With PET-OMAD-S (machine-learned potential), we obtain for CuInS2 (R3m) a lowest zone-center optical phonon frequency (negative if imaginary) of 38.17 cm-1, a mean linear expansion coefficient α at room temperature of 8.368 ×10⁻⁶ K⁻¹, an α⊥c(300 K) of 6.079 ×10⁻⁶ K⁻¹, a linear thermal expansion coefficient parallel to the c axis at room temperature of 12.95 ×10⁻⁶ K⁻¹, an average Grüneisen parameter at room temperature of 0.906 and a heat capacity Cp at room temperature of 92.64 J/(mol K).

Calculations on RuRhP (F-43m) with PET-OMAD-S (machine-learned potential) yield a lowest zone-center optical phonon frequency (negative if imaginary) of 216.0 cm-1, a mean linear expansion coefficient α at room temperature of 8.163 ×10⁻⁶ K⁻¹, an average Grüneisen parameter at room temperature of 1.919, a heat capacity Cp at room temperature of 67.98 J/(mol K) and an entropy (298.15 K) of 80.85 J/(mol K).

Calculations on chalcopyrite BeSiP2 with r²SCAN yield a lowest zone-center optical phonon frequency (negative if imaginary) of 198.4 cm-1, a mean linear expansion coefficient α at room temperature of 3.962 ×10⁻⁶ K⁻¹, an average Grüneisen parameter at room temperature of 0.640, a heat capacity Cp at room temperature of 74.72 J/(mol K) and an entropy (298.15 K) of 64.72 J/(mol K).

With PET-OMAD-S (machine-learned potential), we obtain for Heusler Ru2TiSi a lowest zone-center optical phonon frequency (negative if imaginary) of 255.9 cm-1, a mean linear expansion coefficient α at room temperature of 6.957 ×10⁻⁶ K⁻¹, an average Grüneisen parameter at room temperature of 1.800, a heat capacity Cp at room temperature of 89.32 J/(mol K) and an entropy (298.15 K) of 93.12 J/(mol K).

Calculations on NbAu3Se2Te2 (Cmm2) with r²SCAN yield a lowest zone-center optical phonon frequency (negative if imaginary) of 31.66 cm-1, a mean linear expansion coefficient α at room temperature of 11.79 ×10⁻⁶ K⁻¹, an average Grüneisen parameter at room temperature of 0.854, a heat capacity Cp at room temperature of 194.16 J/(mol K) and an entropy (298.15 K) of 357.36 J/(mol K).

With LDA, we obtain for antifluorite Mg2Ge (Fm-3m) a lowest zone-center optical phonon frequency (negative if imaginary) of 222.1 cm-1, a mean linear expansion coefficient α at room temperature of 15.02 ×10⁻⁶ K⁻¹, an average Grüneisen parameter at room temperature of 1.376, a heat capacity Cp at room temperature of 70.38 J/(mol K) and an entropy (298.15 K) of 87.30 J/(mol K). As measured, it has a linear thermal expansion coefficient of 15 10⁻⁶/K (300 K, quoted from Chung et al.), a Grüneisen parameter of 1.38 (high-temperature value, thermal expansion), a heat capacity of 16.62 cal/(mol K) (298 K) and a standard entropy of 20.67 cal/(mol K) (298 K).

Calculations on GaAlB2N4 (Pm) with r²SCAN yield a lowest zone-center optical phonon frequency (negative if imaginary) of 204.5 cm-1, a mean linear expansion coefficient α at room temperature of 3.529 ×10⁻⁶ K⁻¹, an average Grüneisen parameter at room temperature of 1.077, a heat capacity Cp at room temperature of 105.44 J/(mol K) and an entropy (298.15 K) of 66.768 J/(mol K).

Calculations on D019 Mg3Y with PET-OMAD-S (machine-learned potential) yield a lowest zone-center optical phonon frequency (negative if imaginary) of 72.88 cm-1, a mean linear expansion coefficient α at room temperature of 20.06 ×10⁻⁶ K⁻¹, an α⊥c(300 K) of 14.76 ×10⁻⁶ K⁻¹, a linear thermal expansion coefficient parallel to the c axis at room temperature of 30.65 ×10⁻⁶ K⁻¹, an average Grüneisen parameter at room temperature of 1.477 and a heat capacity Cp at room temperature of 96.80 J/(mol K).

Calculations on wurtzite ZnSe (P63mc) (3 GPa) with GGA-PBEsol yield a lowest zone-center optical phonon frequency (negative if imaginary) of 43.97 cm-1, a mean linear expansion coefficient α at room temperature of 4.651 ×10⁻⁶ K⁻¹, an α⊥c(300 K) of 4.786 ×10⁻⁶ K⁻¹, a linear thermal expansion coefficient parallel to the c axis at room temperature of 4.381 ×10⁻⁶ K⁻¹, an average Grüneisen parameter at room temperature of 0.601 and a heat capacity Cp at room temperature of 47.10 J/(mol K). In experiments on ZnSe (F-43m) at ambient pressure, the linear thermal expansion coefficient is 7.2 10⁻⁶/K (300 K) and the linear thermal expansion coefficient is 7.1 10⁻⁶/K (273 K). In experiments on ZnSe (sphalerite, F-43m) at ambient pressure, the linear thermal expansion coefficient is 7.1 10⁻⁶/K and the heat capacity is 49 J/(mol K). In experiments on ZnSe (zincblende, F-43m) at ambient pressure, the Grüneisen parameter is 0 (low-temperature limit, from thermal expansion).

Calculations on Cd3MgO4 (P-43m) with r²SCAN yield a lowest zone-center optical phonon frequency (negative if imaginary) of 80.32 cm-1, a mean linear expansion coefficient α at room temperature of 2.125 ×10⁻⁶ K⁻¹, an average Grüneisen parameter at room temperature of 0.320, a heat capacity Cp at room temperature of 163.52 J/(mol K) and an entropy (298.15 K) of 202.72 J/(mol K).

Calculations on AlSc3N4 (Cmmm) with PET-OMAD-S (machine-learned potential) yield a lowest zone-center optical phonon frequency (negative if imaginary) of 181.0 cm-1, a mean linear expansion coefficient α at room temperature of 9.105 ×10⁻⁶ K⁻¹, an average Grüneisen parameter at room temperature of 1.962, a heat capacity Cp at room temperature of 150.56 J/(mol K) and an entropy (298.15 K) of 119.84 J/(mol K).

Calculations on GeSi5 (Cmc21) with GGA-PBEsol yield a lowest zone-center optical phonon frequency (negative if imaginary) of 45.33 cm-1, a mean linear expansion coefficient α at room temperature of 1.724 ×10⁻⁶ K⁻¹, an average Grüneisen parameter at room temperature of 0.257, a heat capacity Cp at room temperature of 123.84 J/(mol K) and an entropy (298.15 K) of 136.98 J/(mol K).

Calculations on T2-Al2MgC2 with r²SCAN yield a lowest zone-center optical phonon frequency (negative if imaginary) of 221.5 cm-1, a mean linear expansion coefficient α at room temperature of 8.767 ×10⁻⁶ K⁻¹, an α⊥c(300 K) of 5.240 ×10⁻⁶ K⁻¹, a linear thermal expansion coefficient parallel to the c axis at room temperature of 15.82 ×10⁻⁶ K⁻¹, an average Grüneisen parameter at room temperature of 1.469 and a heat capacity Cp at room temperature of 87.50 J/(mol K).

With PET-OMAD-S (machine-learned potential), we obtain for BaTe (P63/mmc) a lowest zone-center optical phonon frequency (negative if imaginary) of 64.79 cm-1, a mean linear expansion coefficient α at room temperature of 19.04 ×10⁻⁶ K⁻¹, an α⊥c(300 K) of 21.17 ×10⁻⁶ K⁻¹, a linear thermal expansion coefficient parallel to the c axis at room temperature of 14.78 ×10⁻⁶ K⁻¹, an average Grüneisen parameter at room temperature of 1.630 and a heat capacity Cp at room temperature of 50.62 J/(mol K).

With GGA-PBEsol, we obtain for alpha-GaN a lowest zone-center optical phonon frequency (negative if imaginary) of 137.9 cm-1, a mean linear expansion coefficient α at room temperature of 3.852 ×10⁻⁶ K⁻¹, an α⊥c(300 K) of 3.926 ×10⁻⁶ K⁻¹, a linear thermal expansion coefficient parallel to the c axis at room temperature of 3.703 ×10⁻⁶ K⁻¹, an average Grüneisen parameter at room temperature of 0.839 and a heat capacity Cp at room temperature of 35.62 J/(mol K). Experimentally, it has a linear thermal expansion coefficient of 5.59 10⁻⁶/K (hexagonal, used for in-plane mismatch), a linear thermal expansion coefficient of 5.59 10⁻⁶/K (hexagonal, in the basal plane), a linear thermal expansion coefficient of 3.2 10⁻⁶/K (hexagonal, along c) and a heat capacity of 35.3 J/(mol K) (wurtzite, 300 K).

With GGA-PBEsol, we obtain for HfZrCN (P4/mmm) a lowest zone-center optical phonon frequency (negative if imaginary) of 187.2 cm-1, a mean linear expansion coefficient α at room temperature of 5.804 ×10⁻⁶ K⁻¹, an α⊥c(300 K) of 5.984 ×10⁻⁶ K⁻¹, a linear thermal expansion coefficient parallel to the c axis at room temperature of 5.444 ×10⁻⁶ K⁻¹, an average Grüneisen parameter at room temperature of 1.725 and a heat capacity Cp at room temperature of 77.76 J/(mol K).